AgInTe<sub>2</sub> (R-3m) by r2SCAN meta-GGA => formation energy -0.3 eV/atom [experimental value: AgInTe2 (I-42d): formation enthalpy -115.1 kJ/mol (powder, 298 K, solid-state EMF at 420-489 K)]
LuTaIr2 (Fm-3m) by r2SCAN meta-GGA => volume 17 Å³/atom
LiTi2Si2 (P4/mbm) by r2SCAN meta-GGA => bulk modulus 114 GPa
Li<sub>5</sub>Tl<sub>2</sub>Sb (I4/mmm) by r2SCAN meta-GGA => density 6.09 g/cm³, energy above competing phases 98 meV/atom, cohesive energy 2.22 eV/atom, states at Fermi level 0.27 per eV per atom
RbFeCl3 (C2/c, monoclinic) by r2SCAN+U+rVV10 => volume 25 Å³/atom
Bi<sub>4</sub>Te<sub>5</sub>S (P-6m2) by HSE06+D3 => volume 31 Å³/atom
antifluorite Li<sub>2</sub>Se (Fm-3m) by DFT (PBEsol) => lattice constant a 5.947 Å, density 2.933 g/cm³, mean distance to the nearest neighbour 2.575 Å [experimental value: a = 6.01 Å (cF12), density 2.91 g/cm³]
anatase-type ZrO<sub>2</sub> by DFT (PBEsol) => static dielectric constant 16 [experimental value: ZrO2 (phase not stated): static permittivity 25]
CuSn2GeO4 (Cm) by rev-vdW-DF2 => formation energy -1.0 eV/atom
Sr2CuTeO6 (I4/m) by r2SCAN+rVV10 => magnetic moment 0.0 μB/atom
Rb<sub>2</sub>LiRhBr<sub>6</sub> (P-3m1) by r2SCAN+rVV10 => static dielectric constant 7
PtSeTe (P3m1), neutral fluorine interstitial, supercell size: 27 atoms by PBE+D3(BJ) => largest shift of a host atom 0.213 Å
RbKPdTe<sub>2</sub> (Imm2) by HSE06 hybrid DFT => calculated least direct gap 2.00 eV
FeCo<sub>3</sub>Ga (R3m) by r2SCAN meta-GGA => density 8.70 g/cm³, energy above competing phases 59 meV/atom, cohesive energy 4.48 eV/atom, states at Fermi level 0.59 per eV per atom
Ba<sub>5</sub>Hf<sub>5</sub>Ge<sub>2</sub>S<sub>19</sub> (P2<sub>1</sub>) by r2SCAN+rVV10 (remark: without LO-TO splitting) => highest zone-center phonon 449 cm-1
Li2Ca(O2)2 (Pnnm) by r2SCAN, of the electrons alone, at long wavelengths => refractive index 1.690, birefringence 0.254
Pt<sub>2</sub>SeTe, free-standing 2D crystal by DFT-LDA => calculated band gap 0.0 eV
CuAl2 (P-3m1), on the lattice of NiAl2 by DFT (PBE) => density of states within about 0.2 eV of the Fermi level 0.261 states/eV per atom
Bi2Br3I3 (Cm), sheet, 1 layer by MACE-MPA-0+D3(BJ) (machine-learned potential) => cleavage energy 0.2 J/m2
K<sub>2</sub>HF (P4/mmm) by r2SCAN+rVV10 => magnetic moment 0.0 μB/atom
Rb<sub>2</sub>Se<sub>3</sub> (Cmc2<sub>1</sub>) by HSE06 hybrid DFT => calculated least direct gap 1.67 eV
HfSe<sub>2</sub> (P4<sub>2</sub>/mnm) by r2SCAN meta-GGA => density 7.16 g/cm³, energy above competing phases 153 meV/atom, cohesive energy 5.21 eV/atom [experimental value: HfSe2 (P-3m1): density 7.46 g/cm³]
AgAuSe (Cmcm) by r2SCAN+rVV10 => formation energy -0.1 eV/atom
MgRu<sub>2</sub>Ge (Fm-3m) by r2SCAN meta-GGA => volume 14 Å³/atom
TiTaRu<sub>2</sub> (P-6m2) by r2SCAN+SOC (remark: doubtful: it includes the strain energy of another functional's geometry) => formation energy -0.1 eV/atom
TlBa<sub>2</sub>TeO<sub>6</sub> (R-3) by r2SCAN, for the best-conducting or the mean polarisation => photon energy at which transitions between bands give an ε2 of 1 for the best-conducting or the mean polarisation 1.99 eV, energy of the lowest plasmon for the best-conducting or the mean polarisation 1.23 eV
RbMg<sub>3</sub>Co<sub>2</sub>Tl<sub>6</sub> (P6/mmm) by r2SCAN meta-GGA => largest atomic moment 1.53 μB, magnetisation 0.00 T, size of the spin polarisation at Fermi level 0.0 %, lead of parallel spins over the best other order -31 meV per magnetic atom
NiPS (P213) by r2SCAN meta-GGA => density 4.76 g/cm³, energy above competing phases 32 meV/atom, cohesive energy 4.09 eV/atom, states at Fermi level 0.53 per eV per atom
Na<sub>2</sub>MgSn (P6<sub>3</sub>/mmc) by r2SCAN+rVV10 => magnetic moment 0.0 μB/atom
L12 Ag3Au (Pm-3m) by DFT (PBEsol) => longitudinal speed of sound in a polycrystal 3.728 km/s, transverse speed of sound in a polycrystal 1.659 km/s, elastic Debye temperature 218.2 K
ScGaAl<sub>2</sub>N<sub>4</sub> (I-4) by DFT (PBEsol) => hole mass (harmonic mean over directions) 2.327 m_e, shear modulus (Hill average) 77.84 GPa, Young's modulus (Hill average) 204.2 GPa, elastic constant C11 244.8 GPa, elastic constant C12 150.3 GPa
HgAsS<sub>3</sub> (P-1) by HSE06 hybrid DFT => calculated least direct gap 2.68 eV